At the r2SCAN meta-GGA level, La<sub>9</sub>Co<sub>2</sub>Sn<sub>3</sub> (P-3m1) shows a calculated band gap of 0.00 eV.

According to r2SCAN meta-GGA, the (10-1) surface of Ca7MgZn8O16 (Cm) has a surface energy of 1.10 J/m2.

According to r2SCAN meta-GGA, HfZr<sub>2</sub>GeO<sub>8</sub> (P-42m) has a formation energy of -3.29 eV/atom.

According to r2SCAN meta-GGA, YCoAl (Pnma) has a largest spin moment within a sphere of 0.96 μB.

At the r2SCAN+rVV10 level, the tetragonal CdSnP<sub>2</sub>(100)/cubic PbS(100) interface shows a work of separation of 0.42 J/m², a shortest distance across of 2.13 Å and an interface dipole of 0.89 eV.

At the r2SCAN with HSE06 band edges level, interstitial Cr in ceria (CeO2) (Fm-3m) (in the growth that favours it most) (remark: further charges may be stable) shows a formation energy with Fermi level at valence band top (charge +6) of -7.12 eV, a formation energy with Fermi level at valence band top (charge +5) of -7.06 eV, a formation energy with Fermi level at valence band top (charge +4) of -6.44 eV, a formation energy with Fermi level at valence band top (charge +3) of -4.90 eV and a formation energy with Fermi level at valence band top (charge +2) of -2.53 eV.

At the r2SCAN meta-GGA level, Cs<sub>2</sub>ReF<sub>7</sub> (C2/c) shows a distance to the next valence band of its spin of 0.00 eV and a distance to the valence top of the other spin of 2.53 eV.

At the r2SCAN meta-GGA level, SrAlON (Pca2<sub>1</sub>) (evaluated at temperature T = 300 K) shows a frequency below which heat is carried (50%) of 60 cm-1 and a frequency below which heat is carried (90%) of 446 cm-1.

At the r2SCAN meta-GGA level, YScFe<sub>2</sub>Ge<sub>2</sub>C (Cm) shows an elastic constant (C44) of 101 GPa, an elastic constant (C55) of 67.2 GPa, an elastic constant (C66) of 65.8 GPa, an elastic constant (C15) of 17.1 GPa, an elastic constant (C25) of 3.4 GPa and an elastic constant (C35) of -2.7 GPa.

At the r2SCAN+U level, RaMn(PO<sub>4</sub>)F<sub>2</sub> (P2<sub>1</sub>/c) shows a mean Bader basin volume (Ra) of 27.1 Å³, a mean Bader basin volume (Mn) of 7.7 Å³, a mean Bader basin volume (P) of 2.8 Å³, a mean Bader basin volume (O) of 14.8 Å³ and a mean Bader basin volume (F) of 13.2 Å³.

At the r2SCAN meta-GGA level, MgCrSe<sub>2</sub> (P4/mmm) (evaluated at temperature T = 600 K) shows a cubic forces at classical thermal displacements percent of harmonic of 30, a four phonon percent of heat carrying phonons scattering of 22 and a tunnelling percent of conductivity of 5.

According to r2SCAN+rVV10, RbCoNpS<sub>3</sub> (P2<sub>1</sub>/m) has a hole mass (at 2° from [101]) of 2.5 m_e, a hole mass (along b) of 12 m_e and a hole mass (at 4° from [10−1]) of 14 m_e.

At the r2SCAN+U level, V<sub>4</sub>O<sub>4</sub>(PO<sub>4</sub>)F (P4/n) shows a density of 3.73 g/cm³ and an energy above competing phases of 78 meV/atom.

At the r2SCAN meta-GGA level, Y2PtB10 (Pbam) shows a states at the Fermi level per eV per atom of its element (Y 4d) of 0.32, a states at the Fermi level per eV per atom of its element (Pt 5d) of 0.19 and a states at the Fermi level per eV per atom of its element (B 2p) of 0.081.

At the PET-OMat-S (machine-learned potential) level, CaAgSb (F-43m) shows a lowest optical phonon at the zone centre (negative if imaginary) of 112.3 cm⁻¹.

According to r2SCAN and r2SCAN+rVV10, Sc<sub>2</sub>TeS<sub>2</sub> (Immm) has a highest polar longitudinal frequency of 416 cm-1.

According to r2SCAN+U, MgNpO<sub>4</sub> (Cmmm) has a mean Bader charge (Mg) of 1.78 e, a mean Bader charge (Np) of 2.86 e and a mean Bader charge (O) of -1.16 e.

At the Boltzmann equation in r2SCAN level, Cu<sub>3</sub>Mg<sub>2</sub>SbO<sub>6</sub> (R-3c) shows a share of the lattice thermal conductivity that is tunnelling between modes at 300 K by the Boltzmann equation in r2SCAN of 2.78 %, a ratio of the best direction's lattice thermal conductivity to the worst's at 300 K by the Boltzmann equation in r2SCAN of 1.23, a lattice thermal conductivity in r2SCAN at 300 K in the worst direction of 14.4 W/(m K), a mean width of the phonons, as a share of their frequency, at 300 K by the Boltzmann equation in r2SCAN of 1.14 % and a mean lattice thermal conductivity at 300 K by the Boltzmann equation in r2SCAN of 15.47 W/(m K).

According to B3PW91, CaSnSb<sub>2</sub>O<sub>8</sub> (Cmmm) has a calculated band gap of 2.71 eV.

At the r2SCAN meta-GGA level, Ta<sub>3</sub>Nb<sub>3</sub>Rh<sub>2</sub> (R32) shows a mean Bader charge (Ta) of 0.57 e, a mean Bader charge (Nb) of 0.64 e and a mean Bader charge (Rh) of -1.82 e.

At the r2SCAN meta-GGA level, Sc4GaTeSe2 (P2/m) shows a nearest neighbours (Sc–Ga) of 2.70 Å, a nearest neighbours (Sc–Se) of 2.71 Å and a nearest neighbours (Sc–Te) of 2.87 Å.

According to GGA-PBEsol, MgLiCuSnSTe<sub>3</sub> (P1) has a calculated smallest direct gap of 0.531 eV.

According to r2SCAN meta-GGA, Au<sub>6</sub>Zn<sub>8</sub>Ga (R-3) has a mean Bader basin volume (Au) of 22.3 Å³, a mean Bader basin volume (Zn) of 13.9 Å³ and a mean Bader basin volume (Ga) of 13.9 Å³.

According to r2SCAN+rVV10, the pyrochlore Bi<sub>2</sub>Ir<sub>2</sub>O<sub>7</sub>(100)/orthorhombic GeAsSe(001) interface (remark: this method failed a lab check: work of separation) has a work of separation of 0.567 J/m².

According to r2SCAN+U, YBiFe<sub>2</sub>O<sub>6</sub> (R3) has a calculated band gap of 2.37 eV.

According to r2SCAN meta-GGA, K2Ce(PO4)2 (P21/c) has a bulk modulus of 57 GPa. Experiment gives it a bulk modulus of 52 GPa (monoclinic, high-pressure powder XRD).

According to time-dependent r2SCAN, AlSi (P-1) has a main peak of electron energy loss by TDDFT of 15.5 eV.

According to r2SCAN with HSE06 band edges, vanadium on the Si site in SiP<sub>2</sub>O<sub>7</sub> (P6<sub>3</sub>/m) has a zero phonon line (electron capture at charge 0) of 4.20 eV, a relaxation energy (electron capture at charge 0) of 0.97 eV, a mean phonon energy (electron capture at charge 0) of 121 meV, a lower bound on the Huang Rhys factor (electron capture at charge 0) of 8.0, a classical barrier to nonradiative capture (electron capture at charge 0) of 2.70 eV and an emission peak if radiative (electron capture at charge 0) of 3.23 eV.

At the HSE06+D3(BJ) level, WPtMo2S8 (P-6m2) shows a density of states within about 0.4 eV of the Fermi level of 0.170 states/eV per atom.

At the r2SCAN meta-GGA level, corundum-type In<sub>2</sub>O<sub>3</sub> shows a bulk modulus of 176 GPa. In experiments on it, the bulk modulus is 215.1 GPa (hexagonal).

At the r2SCAN meta-GGA level, CaZnSn (P6<sub>3</sub>mc) shows a resistivity rise at 300 K of 0.35 % per K, a resistivity at 77 K of 6.8 μΩ cm, a current weighted mean free path at 300 K of 34 nm, a Drude lifetime at 300 K of 47 fs, an electronic thermal conductivity by Wiedemann Franz at 300 K of 19 W/(m K) and a plasma energy of 1.6 eV.

At the r2SCAN+rVV10 level, amorphous Ta74Hf26 oxide (remark: a learned potential made the glass) shows a mean Born charge (Hf) of 5.32 e, a mean Born charge (O) of -2.49 e and a mean Born charge (Ta) of 6.05 e.